Measurements on NH3 (cubic, P213, Z = 4, 171 K) yield a conventional cell volume of 136 Å³. Measurements on La2O2Te (tetragonal, I4/mmm, 10 atoms per cell) yield a conventional cell volume of 222 Å³. Measurements on CsBr (Pm-3m, 2 atoms per cell, single crystal) yield a conventional cell volume of 79 Å³. Measurements on Tl2SiF6 (Fm-3m, 36 atoms per cell, single crystal, 100 K, single-crystal X-ray diffraction) yield a conventional cell volume of 609 Å³.